Calculated properties

r2SCAN+U predicts that triclinic SrVF$_{6}$ (space group P$\bar{1}$) has a N$_{v}$ at 300 K of 2e+21 cm⁻³, a separation of the two highest valence bands in the VBM spin channel of 2.27 eV and an absolute VBM↑–VBM↓ separation of 2.31 eV.

r2SCAN+rVV10 gives single-layer PtSe$_{2}$ contacted by Al(111) a W$_{ad}$ (unrelaxed) of 0.676 J/m2, an interfacial spacing of 2.58 Å and a WF of the contact of 4.08 eV.

r2SCAN predicts that cubic Sc$_{4}$Ir$_{7}$P$_{6}$ (space group Im$\bar{3}$m) has a nearest-neighbour Ir–P distance of 2.46 Å and a nearest-neighbour Sc–Ir distance of 2.81 Å.

MACE-MPA-0 (machine-learned potential) predicts that TiIrCoAl (space group F-43m) (remark: without LO-TO splitting) has a maximum zone-center phonon frequency (no LO-TO splitting) of 302 cm⁻¹.

HSE06 gives a complex of a La atom occupying a Zr lattice site and an Y atom occupying a Zr lattice site in HfZrO$_{4}$ (space group Pc) (ordered arrangement of the alloy atoms) (remark: the host may rearrange around La_Zr–Y_Zr(+1)) an ε(0/+) − E$_{v}$ of 0.68 eV and a donor ionization energy (0/+) of 4.90 eV.

PBEsol predicts that monoclinic Al$_{12}$Zr$_{35}$N$_{25}$ (space group C2/m) has an average volume per atom of 14.0 Å³/atom.

r2SCAN gives CaIn2SnO6 (space group R3) an ε$_{∞}$ of 4.06, a lattice contribution to the permittivity ε$_{latt}$ of 7.24, a n of 2.01, a double refraction of 0.046, a below-gap reflectance of 0.113 and an electronic polarizability of 15.7 Å³ per formula unit.

r2SCAN+rVV10 predicts that rhombohedral SnAsTe$_{3}$ (space group R3m) has a bare conduction-electron plasma energy E$_{p}$ of 3.35 eV, a smallest principal value of unscreened ħω_p of 3.17 eV, a lowest bulk plasmon energy of 16.71 eV, an onset of interband transitions of 0.52 eV, a solar energy absorption of an opaque layer of 39 % and a T$_{vis}$ of a 10 nm film of 11 %.

HSEsol predicts that orthorhombic Ba$_{2}$GdInSe$_{5}$ (space group Cmc2$_{1}$) has a theoretical lowest direct bandgap of 1.99 eV. Experimentally, Ba2GdInSe5 (Cmc21) has a band gap of 2.24 eV (diffuse reflectance).

MACE-MPA-0 (machine-learned potential) gives monoclinic IrIn$_{2}$ (space group C2/m) (+1.5% (001) biaxial strain) a strain energy per atom of 3.022 meV per atom and a direction-averaged in-plane stress σ$_{ip}$ (positive for tension) of 1.515 GPa.

SevenNet-0 (machine-learned potential) gives monoclinic Mg$_{2}$Hg$_{2}$Se$_{3}$S (space group Pm) an average volume per atom of 28.0 Å³/atom.

rSCAN gives monoclinic K$_{3}$BAs$_{2}$ (space group C2/c) a harmonic average of the effective mass of holes over crystal directions of 1.005 m_e.

r2SCAN+rVV10 predicts that rhombohedral LiLuS$_{2}$ (space group R$\bar{3}$m) has an average volume per atom of 19.2 Å³/atom.

r2SCAN+rVV10 gives cubic Sr$_{4}$P$_{3}$ (space group I$\bar{4}$3d) an E$_{form}$ of -1.24 eV/atom.

r2SCAN gives the (100) surface of A15 Mo3Ga (space group Pm-3n) (ending in Mo2Ga over Mo and, on the other side, ending in Mo over Mo2Ga) a mean surface energy γ of 2.84 J/m2 and an azimuthally averaged mean surface stress (tensile > 0) of 2.7 N/m.

r2SCAN+rVV10 predicts that a-Al$_{2}$O$_{3}$-MgO (molar ratio 63.9:36.1) (remark: a learned potential made the glass) has a Cahill–Pohl κ$_{min}$ at 300 K of 1.4 W/(m K), a glass-limit thermal conductivity from Cahill's formula for T ≫ Θ$_{D}$ of 1.8 W/(m K), a speed of sound (longitudinal) of 7.81 km/s and a transverse acoustic velocity of 4.29 km/s.